DFT results

YScN₂ [No. 160]
functional: GW (G0W0@PBE)
calculated E_g^dir: 3.085 eV

Pb₂Ag [No. 140]
functional: DFT-r2SCAN
ρ_calc: 11.09 g/cm³
cohesive energy (E_coh): 2.82 eV per atom
total DOS at the Fermi energy: 0.381 per eV per atom

HfN (hafnium nitride) [No. 194]
functional: DFT-r2SCAN
mean atomic volume: 11.8 Å^3/atom
expt.: HfN (Fm-3m): volume 11.53 Å³/atom (diffraction)

Pb₂Ag₅O₆ [No. 162]
functional: DFT-PBE
lattice parameter a: 6.056 angstrom
lattice constant c: 6.502 angstrom
ρ_calc: 8.440 g/cm³
average distance from each atom to its closest neighbor: 2.184 angstrom
d_min(Ag–first shell): 2.129 angstrom
longest Ag bond length in the first coordination shell: 2.333 angstrom
expt.: a = 5.932, c = 6.41 Å (diffraction)

Nb₂CSi [No. 187]
functional: DFT-PBE
mean atomic volume: 14.1 Å^3/atom

USr₂N₃Br [No. 187], temperature: 300
functional: DFT-r2SCAN
highest principal lattice thermal conductivity (LTC) at 300 K from an r2SCAN phonon BTE calculation: 6.86 W/m-K
isotopically pure average lattice thermal conductivity at 300 K (r2SCAN, BTE): 5.30 W/m-K
four-phonon contribution to the total scattering rate of heat-carrying phonons at 300 K (BTE, r2SCAN): 9 %
cutoff MFP giving half of the total lattice thermal conductivity at 300 K by the BTE with the r2SCAN meta-GGA: 31.6 nm

BN (boron nitride) [No. 216], biaxial ε_∥ = -1%, (111) plane
functional: DFT-PBEsol
harmonic mean of the directional hole effective masses: 0.534 m_0
G_Hill: 402.7 GPa
E_Hill: 911.3 GPa
energy difference ΔE with respect to the unstrained lattice: 4.051 meV/atom
mean biaxial stress (tension positive): -11.16 GPa
expt.: unstrained BN (F-43m): Young's modulus 909 GPa (single crystal); unstrained BN (zincblende, F-43m): shear modulus 410 GPa (ceramic, resonance ultrasound spectroscopy with micromechanics correction)

HfO₂ (hafnium oxide) [No. 137], biaxial ε_∥ = +0.8%, (001) plane
functional: DFT-PBEsol
one-third of the trace of the high-frequency dielectric tensor: 5.141
expt.: unstrained HfO2 (phase not stated): electronic permittivity 4 (refractive index squared)

ordered HfTe₁.₅S₁.₅, Te_S⁰ (site 1 of 3) in a sheet, +1% in-plane biaxial strain, 32-atom supercell
functional: DFT-PBEsol
thickness excluding van der Waals radii: 6.644 angstrom
largest displacement of a host atom: 0.251 angstrom

BiAl(BO3)2 [C2]
functional: DFT-HSE06
formation enthalpy: -2.36 eV per atom

CaSrAsI [No. 25]
functional: DFT-PBEsol
remark: doubtful
ε(0): 9.3

AgYBaSe₃ [No. 63]
functional: r²SCAN+rVV10
m_h* along the heaviest direction: 1.12 m_0
splitting between the top two valence bands at the VBM: 0.08 eV
smallest splitting between the lowest and next conduction bands near the conduction band minimum: 0.31 eV
minimum splitting between the top two valence bands near the VBM: 0.00 eV

ScIr3B [Pm-3m]
functional: phonons alone in r²SCAN, at 300 K
r2SCAN electron mean free path at 300 K: 5.3 nm

cassiterite (tin dioxide), biaxial ε_∥ = +0.75%, (001) plane
functional: DFT-PBEsol
second-order elastic constant C13: 135.5 GPa
second-order elastic constant C33: 404.6 GPa
second-order elastic constant C44: 86.46 GPa
energy difference ΔE with respect to the unstrained lattice: 1.071 meV/atom
mean biaxial stress (tension positive): 2.087 GPa
ν_VRH: 0.293
expt.: unstrained SnO2 (P42/mnm): C13 156 GPa (single crystal, ultrasonic pulse superposition), C33 449 GPa (single crystal, ultrasonic pulse superposition), Poisson's ratio 0.291 (polycrystal, 293 K); unstrained SnO2 (cassiterite (rutile structure), P42/mnm): C44 103.1 GPa (298 K)

KH₄BO₄ [No. 82]
functional: DFT-r2SCAN
total magnetic moment per atom: 0.00 μB per atom

Al₂Ga₃InN₆ [No. 156], Se_N (site 5 of 6), 1 in every 18 substituted
functional: DFT-PBE
remark: doubtful
net spin magnetization integrated over the cell: 0.124 μB
largest atomic spin magnetic moment: 0.008 μB

RhLaGe₂ [No. 63], (001) surface
functional: r²SCAN+rVV10
specific surface energy: 1.33 J m-2

Nb₂Zr₈Sb₇ [No. 162]
functional: DFT-PBEsol
ρ_calc: 8.18 g/cm³
total DOS at the Fermi energy: 0.69 per eV per atom

BaBiO₄B [No. 12]
functional: DFT-r2SCAN
formation enthalpy: -2.32 eV per atom

bcc molybdenum
functional: RPBE
calculated bandgap: 0.00 eV
expt.: band gap 0 eV (a metal, no gap)

Ru₆ThGdB₄ [No. 47]
functional: DFT-r2SCAN
remark: the magnetic order is undecided
total magnetic moment per atom: 0.00 μB per atom

P₂O₃S₂ [No. 150]
functional: r²SCAN+rVV10
formation enthalpy: -1.34 eV per atom

antifluorite rubidium selenide, at 1 GPa
functional: DFT-PBEsol
effective mass of electrons: 0.31 m_0

Nb₂TaZrN₄ [No. 187]
functional: DFT-PBEsol
lowest zone-centre optic mode frequency (negative when imaginary): 101.5 1/cm
e-ph resistivity at 300 K (I ∥ ab): 19.04 micro-ohm cm
c-axis resistivity due to electron-phonon scattering at 300 K: 52.12 micro-ohm cm
λ_e-ph: 0.202
mean free path of electrons at 300 K: 12.62 nm